{"formula": "Cs2GeF6 (K2PtCl6 type, Fm-3m, Z = 4)", "source": "measured", "unit-cell volume": "726.6 Å³, or 20.18 Å³ per atom"}
{"formula": "H3C2ClO (P21, Z = 6, 123 K, diffraction)", "source": "measured", "unit-cell volume": "499.9 Å³, or 11.90 Å³ per atom"}
{"formula": "Ca3Al2(SiO4)3 (grossularite, Ia-3d, 160 atoms per cell)", "source": "measured", "unit-cell volume": "1664 Å³, or 10.40 Å³ per atom"}
{"formula": "Bi2Te4Cl7 (P212121, Z = 8, diffraction)", "source": "measured", "unit-cell volume": "3276 Å³, or 31.50 Å³ per atom"}
{"formula": "C6H4F6IN (P-1, Z = 2, 90 K, diffraction)", "source": "measured", "unit-cell volume": "462.6 Å³, or 12.85 Å³ per atom"}
{"formula": "Zr2SN2 (P-3m1, 5 atoms per cell, diffraction)", "source": "measured", "unit-cell volume": "72.17 Å³, or 14.43 Å³ per atom"}
{"formula": "MoSeCl3 (C2/c, 40 atoms per cell, 293 K, diffraction)", "source": "measured", "unit-cell volume": "981.1 Å³, or 24.53 Å³ per atom"}
{"formula": "Pu3Si2 (P4/mbm, 10 atoms per cell, X-ray diffraction)", "source": "measured", "unit-cell volume": "226.7 Å³, or 22.67 Å³ per atom"}
{"formula": "ScFe6Ge6 (P6/mmm, Z = 1, diffraction)", "source": "measured", "unit-cell volume": "177.6 Å³, or 13.66 Å³ per atom"}
{"formula": "CeBS3 (Pna21, 20 atoms per cell, 298 K, diffraction)", "source": "measured", "unit-cell volume": "408.9 Å³, or 20.45 Å³ per atom"}
{"formula": "Er2Mn2O7 (Fd-3m, 88 atoms per cell, powder, X-ray diffraction)", "source": "measured", "unit-cell volume": "961.6 Å³, or 10.93 Å³ per atom"}
{"formula": "PbF2 (fluorite, Fm-3m, Z = 4)", "source": "measured", "unit-cell volume": "208 Å³, or 17.33 Å³ per atom"}
{"formula": "EuCuP (P63/mmc, 6 atoms per cell, 300 K, powder XRD)", "source": "measured", "unit-cell volume": "120.5 Å³, or 20.08 Å³ per atom"}
{"formula": "Os (hcp, P63/mmc, 2 atoms per cell, 298 K)", "source": "measured", "unit-cell volume": "28.09 Å³, or 14.04 Å³ per atom"}
{"formula": "Ca2Ga2SiH2O8 (I-4, 60 atoms per cell, diffraction)", "source": "measured", "unit-cell volume": "713.2 Å³, or 11.89 Å³ per atom"}
{"formula": "Lu2CoGa8 (tetragonal Ho2CoGa8 type, P4/mmm, Z = 1, powder XRD)", "source": "measured", "unit-cell volume": "190.6 Å³, or 17.33 Å³ per atom"}
{"formula": "HfC (fcc, Fm-3m, Z = 4)", "source": "measured", "unit-cell volume": "99.77 Å³, or 12.47 Å³ per atom"}
{"formula": "Cs3NiF7 (P4/mbm, 22 atoms per cell, diffraction)", "source": "measured", "unit-cell volume": "427.3 Å³, or 19.42 Å³ per atom"}
{"formula": "Cr5Al8 (D8_10 (Cr5Al8 type), R3m, hexagonal axes, 78 atoms per cell, hexagonal setting)", "source": "measured", "unit-cell volume": "1103 Å³, or 14.15 Å³ per atom"}
{"formula": "Ba5Co5ClO13 (P63/mmc, 48 atoms per cell, diffraction)", "source": "measured", "unit-cell volume": "688 Å³, or 14.33 Å³ per atom"}
{"formula": "CaKP3O9 (benitoite type, P-6c2, Z = 2)", "source": "measured", "unit-cell volume": "413.3 Å³, or 14.76 Å³ per atom"}
{"formula": "BaHI (P4/nmm, 6 atoms per cell, diffraction)", "source": "measured", "unit-cell volume": "172.4 Å³, or 28.73 Å³ per atom"}
{"formula": "U2Cu2As3O (P4/nmm, Z = 2)", "source": "measured", "unit-cell volume": "274.1 Å³, or 17.13 Å³ per atom"}
{"formula": "Mn (α, cI58, I-43m, 58 atoms per cell)", "source": "measured", "unit-cell volume": "707.3 Å³, or 12.20 Å³ per atom"}
{"formula": "C4H6ON4 (P21/c, Z = 4, 173 K, diffraction)", "source": "measured", "unit-cell volume": "508.8 Å³, or 8.48 Å³ per atom"}
{"formula": "Ga2MgO4 (spinel, Fd-3m, 56 atoms per cell)", "source": "measured", "unit-cell volume": "570.8 Å³, or 10.19 Å³ per atom"}
{"formula": "CuAl2 (tetragonal, I4/mcm, Z = 4)", "source": "measured", "unit-cell volume": "178.7 Å³, or 14.89 Å³ per atom"}
{"formula": "CsICl2 (F5_1, R-3m, hexagonal axes, 12 atoms per cell)", "source": "measured", "unit-cell volume": "423.7 Å³, or 35.31 Å³ per atom"}
{"formula": "Ga2Th (α-Si2Th type, I41/amd, 12 atoms per cell)", "source": "measured", "unit-cell volume": "265.2 Å³, or 22.10 Å³ per atom"}
{"formula": "LaFePO (tetragonal ZrCuSiAs-type, P4/nmm, 8 atoms per cell, 300 K, powder XRD)", "source": "measured", "unit-cell volume": "133.9 Å³, or 16.74 Å³ per atom"}
{"formula": "Nd3CoGe2 (Pnma, 24 atoms per cell, polycrystal, 2 K, neutron powder diffraction)", "source": "measured", "unit-cell volume": "569.1 Å³, or 23.71 Å³ per atom"}
{"formula": "C2N2Se3 (Pnma, 28 atoms per cell, 125 K, diffraction)", "source": "measured", "unit-cell volume": "597 Å³, or 21.32 Å³ per atom"}